According to DFT-r2SCAN, Sr2CuO3 in Immm has a magnetic moment of 0.00 μB/atom.

According to r2SCAN+rVV10, Eu$_2$Cd$_2$As$_3$ in C2/m has a magnetic moment of 2.00 μB/atom.

According to DFT-r2SCAN, BaNiC in P-3m1 (remark: the magnetic order is undecided) has a magnetic moment of 0.05 μB/atom.

In experiments on BiFeO3 (perovskite), the saturation moment per atom is 0.01 μB (in a saturating field, 5 K, weak ferromagnetism of canted antiferromagnet, epitaxial film, SQUID magnetometry). At the r2SCAN+rVV10 level, rhombohedral BiFeO3 in R3c (+5.4% shear strain between [0001] and [11-20]) shows a magnetic moment of 0.00 μB/atom.

At the DFT-r2SCAN level, Co$_8$Pt in I4/mmm shows a magnetic moment of 1.72 μB/atom.

According to r2SCAN+rVV10, C$_7$H$_5$CuN$_3$O$_2$ in Pnma has a magnetic moment of 0.06 μB/atom.

At the DFT-r2SCAN level, Gd$_{15}$LuBi$_{16}$O$_{48}$ in R3 (remark: the magnetic order is undecided) shows a magnetic moment of 0.09 μB/atom.

In experiments on Mn2CoGe (F-43m), the saturation moment per atom is 0.7475 μB (polycrystal, 5 K, SQUID). According to optB86b-vdW, inverse Heusler Mn2CoGe in F-43m has a magnetic moment of 0.75 μB/atom.

At the DFT-HSE06 level, NiTi$_2$O$_5$ in Cmcm shows a magnetic moment of 0.00 μB/atom.

According to DFT-r2SCAN, Ti4Ru3Cu3 in P2/m has a magnetic moment of 0.00 μB/atom.

According to DFT-r2SCAN, UFeGa in P-62m has a magnetic moment of 0.20 μB/atom.

At the r2SCAN+rVV10 level, Ca3BiTe4 in I4/mmm shows a magnetic moment of 0.00 μB/atom.

At the DFT-r2SCAN level, RhPdAuIn2 in Cmmm shows a magnetic moment of 0.00 μB/atom.

According to r2SCAN+rVV10, quartz-type BPO4 in P3121 has a magnetic moment of 0.00 μB/atom.

According to rev-vdW-DF2, Mn$_2$Co$_3$Al in Cmmm has a magnetic moment of 1.34 μB/atom.

According to rev-vdW-DF2, TiSBr in Pmmn has a magnetic moment of 0.00 μB/atom.

At the r2SCAN+rVV10 level, Na$_4$EuSi$_2$Se$_6$ in C2 shows a magnetic moment of 0.54 μB/atom.

At the DFT-HSE06 level, TiNiIrSn in I-4m2 shows a magnetic moment of 0.25 μB/atom.

According to HSE06+D3, CuAu$_3$TeSe in R3m has a magnetic moment of 0.00 μB/atom.

According to DFT-r2SCAN, Mn$_3$Rh$_2$Se$_8$ in C2/m has a magnetic moment of 0.00 μB/atom.

According to DFT-r2SCAN, Ni$_3$Rh$_4$ in Immm has a magnetic moment of 0.85 μB/atom.

At the r2SCANh level, BaMn$_2$O$_4$ in I4$_1$/a shows a magnetic moment of 0.00 μB/atom.

At the DFT-r2SCAN level, Y$_2$Pt$_3$Al$_9$ in C2/c shows a magnetic moment of 0.07 μB/atom.

According to DFT-r2SCAN, Fe$_2$NiB in Pnma has a magnetic moment of 1.30 μB/atom.

At the DFT-r2SCAN level, La6ZnSi2 in Ama2 shows a magnetic moment of 0.00 μB/atom.

At the DFT-r2SCAN level, MoMnFe$_4$ in F-43m shows a magnetic moment of 2.02 μB/atom.

According to DFT (LDA), FeNiAg$_2$ in P4mm (fixed FeNiCu$_2$ cell) has a magnetic moment of 0.64 μB/atom.

According to DFT-r2SCAN, Y4CoNi3 in Pmm2 has a magnetic moment of 0.00 μB/atom.

According to DFT-r2SCAN, FeIr in R-3m has a magnetic moment of 0.00 μB/atom.

According to DFT-r2SCAN, CaCoIn$_4$ in Pmma has a magnetic moment of 0.00 μB/atom.

According to DFT-r2SCAN, Sr$_3$RhTi$_2$O$_9$ in P4/mmm has a magnetic moment of 0.07 μB/atom.

According to DFT-r2SCAN, Na$_2$Cr$_2$SiSe$_6$ in C2/m has a magnetic moment of 0.00 μB/atom.